First-principles data

With r2SCAN meta-GGA, we obtain for PtPdLaCa in Amm2 an average imaginary part of the interband relative permittivity (800–2500 nm) of 20.
Experiment gives CsNO3 (P31) a formation enthalpy of -506.1 kJ/mol, or -1.049 eV/atom (298.15 K, National Bureau of Standards evaluation of thermochemical measurements). With r2SCAN+rVV10, we obtain for cesium nitrate in R3m an E_form of -1.12 eV atom⁻¹.
With r2SCAN meta-GGA, we obtain for Co67Ti10B5P18 metallic glass (at.%) (remark: a learned potential made the glass; this method failed its lab check) a vibrational thermal conductivity at room temperature of 0.85 W/m·K.
Calculations on Ga3Cu2Sc in Immm with r2SCAN meta-GGA yield a Sc-3d N(EF) per eV per Sc atom of 0.73, a Cu-3d N(EF) per eV per Cu atom of 0.085, a Ga-4s N(EF) per eV per Ga atom of 0.036 and a Ga-4p N(EF) per eV per Ga atom of 0.25.
Calculations on Zr10Ga3Bi3 in P-62m with r2SCAN meta-GGA yield a bulk modulus of 111 GPa.
In the lab, unstrained Na2NiO2 (Cmc21) shows a volume of 11.84 Å³/atom (diffraction). With GGA-PBEsol, we obtain for Na2NiO2 in Immm (-0.5% biaxial strain in the (100) plane) an average volume per atom of 12.1 A^3/atom.
Calculations on AuAgRuV in Pmmm with OFR2 (remark: doubtful) yield a near-Fermi-level density of states (DOS, window half-width ≈ 0.2 eV) of 0.499 states/eV per atom, an average band velocity magnitude at EF of 2.994 10⁵ m/s, a near-EF spin polarization of 73.46 % and a largest local magnetic moment (spin contribution) of 1.454 μ_B.
When LiMnAs (P4/nmm) is measured, the ordered moment is 3.72 μB (tetragonal, antiferromagnetic, for Mn, 1.6 K, neutron powder diffraction). Calculations on LiMnAs in P4/nmm with r2SCANh yield a max. atomic moment of 4.07 μ_B and a μ_0M_s of 0.00 T.
Calculations on NbCr3Cu2S8 in C2 with r2SCAN meta-GGA yield an average net Bader charge per Cu atom of 0.62 e, an average net Bader charge per Cr atom of 1.40 e, an average net Bader charge per Nb atom of 2.04 e and an average net Bader charge per S atom of -0.93 e.
With r2SCAN+rVV10, we obtain for C14H20Br3IN2 in C2/c an effective mass of electrons in the [101] direction of 12 m_e.
Calculations on TlVO2(SO4)·3H2O in P21 with r2SCAN shifted to the HSE06 gap yield a refractive index n along [100] at λ = 589 nm of 1.77, a refractive index along the b axis at 589 nm of 1.82 and a n(589 nm, E ⊥ ab) of 1.90.
With r2SCAN meta-GGA, we obtain for SnGaHf6 in Pm-3 a shear modulus G of 60.0 GPa, an elastic modulus of 153 GPa, a negative ratio of transverse to axial strain of 0.28, a ρ of 12.5 g/cm3, a bulk modulus of 116 GPa and a Ranganathan–Ostoja-Starzewski anisotropy index of 0.53.